{"formula": "CsCl-type FeTi", "observed": "C11 = 310 GPa (B2 (CsCl type), ultrasonic resonance and velocity), C12 = 86 GPa (B2 (CsCl type), ultrasonic resonance and velocity)", "xc": "BLYP", "isotropic shear modulus [GPa]": 84.3, "polycrystalline elastic modulus E [GPa]": 219, "aggregate Poisson's ratio": 0.296, "C11 [GPa]": 352, "C12 [GPa]": 92.3, "C13 [GPa]": 92.3}
{"formula": "cubic rhodium triarsenide", "sg": "Im3̄", "xc": "PBEsol", "isotropic shear modulus [GPa]": 78.7, "polycrystalline elastic modulus E [GPa]": 197, "aggregate Poisson's ratio": 0.251, "C11 [GPa]": 246, "C12 [GPa]": 74.3, "C13 [GPa]": 74.3}
{"formula": "wolframite-type magnesium tungstate", "xc": "PBE0", "isotropic shear modulus [GPa]": 65.9, "polycrystalline elastic modulus E [GPa]": 172, "aggregate Poisson's ratio": 0.304, "C11 [GPa]": 231, "C12 [GPa]": 95.9, "C13 [GPa]": 101}
{"formula": "rock-salt BaS", "sg": "Fm-3m", "xc": "vdW-DF3-opt2", "isotropic shear modulus [GPa]": 26.1, "polycrystalline elastic modulus E [GPa]": 66.0, "aggregate Poisson's ratio": 0.262, "C11 [GPa]": 106, "C12 [GPa]": 16.3, "C13 [GPa]": 16.3}
{"formula": "elpasolite cesium silver bismuth chloride", "observed": "C11 = 42.8 GPa (single crystal, 293 K, Brillouin light scattering), C12 = 21.2 GPa (single crystal, 293 K, Brillouin light scattering)", "xc": "HSEsol", "isotropic shear modulus [GPa]": 10.1, "polycrystalline elastic modulus E [GPa]": 27.1, "aggregate Poisson's ratio": 0.343, "C11 [GPa]": 47.2, "C12 [GPa]": 19.7, "C13 [GPa]": 19.7}
{"formula": "AlTi₂C MAX phase", "sg": "P6₃/mmc", "observed": "shear modulus = 118 GPa (polycrystal, ultrasonic speeds of sound), Young's modulus = 277 GPa (MAX phase), Poisson's ratio = 0.19 (polycrystal, ultrasonic speeds of sound)", "xc": "r2SCAN", "isotropic shear modulus [GPa]": 124, "polycrystalline elastic modulus E [GPa]": 290, "aggregate Poisson's ratio": 0.174, "C11 [GPa]": 326, "C12 [GPa]": 66.8, "C13 [GPa]": 63.6}
{"formula": "cubic strontium titanate", "observed": "shear modulus = 117 GPa (perovskite, isotropic aggregate), Young's modulus = 267 GPa, Poisson's ratio = 0.236, C11 = 318 GPa (single crystal), C12 = 102.7 GPa (single crystal, 300 K)", "xc": "PBEsol", "isotropic shear modulus [GPa]": 118, "polycrystalline elastic modulus E [GPa]": 292, "aggregate Poisson's ratio": 0.239, "C11 [GPa]": 350, "C12 [GPa]": 104, "C13 [GPa]": 104}
{"formula": "rock-salt NaCl", "sg": "Fm-3m", "observed": "shear modulus = 15 GPa (halite), Young's modulus = 40 GPa (polycrystal, hot forged), Poisson's ratio = 0.25 (rock salt), C11 = 49.1 GPa (halite, single crystal, 298 K), C12 = 12.7 GPa (NaCl type, single crystal)", "xc": "LDA", "isotropic shear modulus [GPa]": 17.9, "polycrystalline elastic modulus E [GPa]": 45.3, "aggregate Poisson's ratio": 0.266, "C11 [GPa]": 70.5, "C12 [GPa]": 13.1, "C13 [GPa]": 13.1}